Compound & Space group & System & Functional & Remark & Result & expt. \\
\hline
wurtzite gallium phosphide & - & - & GGA-PBEsol & - & calculated bandgap energy 1.30 eV & GaP (P63mc): band gap = 2.19 eV (nanostructure, film, 10 K, photoluminescence excitation) \\
Sn$_4$Sb$_5$Te$_3$ & P3m1 & non-spin-polarized & r2SCAN+rVV10 & - & formation energy -0.12 eV per atom & - \\
B2 CaCd & - & - & GGA-PBE & - & bulk modulus B$_0$ 32 GPa & - \\
SrHgGeSe$_4$ & Ama2 & - & r2SCAN+rVV10 & - & formation energy -0.91 eV per atom & - \\
Cu$_2$InGaO$_4$ & P$\bar{6}$m2 & - & GGA-PBEsol & doubtful: the gap is so narrow that the bands may be inverted & harmonic mean of the directional hole effective masses 3.000 m_e & - \\
Nd2Ti2O5Se2 & I4/mmm & - & HSE & - & volume 16.4 Å³/atom & - \\
Mn$_6$Ir$_2$N & P4/mmm & - & GGA-PBE & - & crystallographic density D$_x$ 11.31 g/cm³; energy relative to the most stable decomposition products 6 meV atom⁻¹; cohesive energy per atom 5.06 eV per atom; DOS at E$_F$ 0.57 per eV per atom & - \\
ScCoSi & P63/mmc & - & r²SCAN & - & net spin moment 0.00 μB per atom & - \\
LiMgCd & I4mm & - & r²SCAN & - & integrated solar absorptance A$_{sol}$ of an optically flat surface 25 %; LSPR quality factor −ε′/ε″ (λ = 350 nm) 2.17; reflectance at 350 nm 78 %; visible light transmission (VLT) at 10 nm film thickness 17 %; polarization-dependent reflectance difference (350 nm) 1 points & - \\
K3Sb & P63/mmc & - & GW (G0W0@PBE) & - & calculated smallest direct gap 0.832 eV & band gap = 1.1 eV (α) \\
RbSbO3 & R-3 & - & HSE & - & calculated bandgap energy 4.26 eV & - \\
Pd(111) surface under −2% strain at 300 °C & - & - & PBE & - & E$_{exch}$ with layer 2 (minimum) 0.00 eV; adsorption energy of CO -1.97 eV; M-CO stretch of top-site CO 456 cm-1; C–O stretching frequency of atop CO 2062 cm-1 & - \\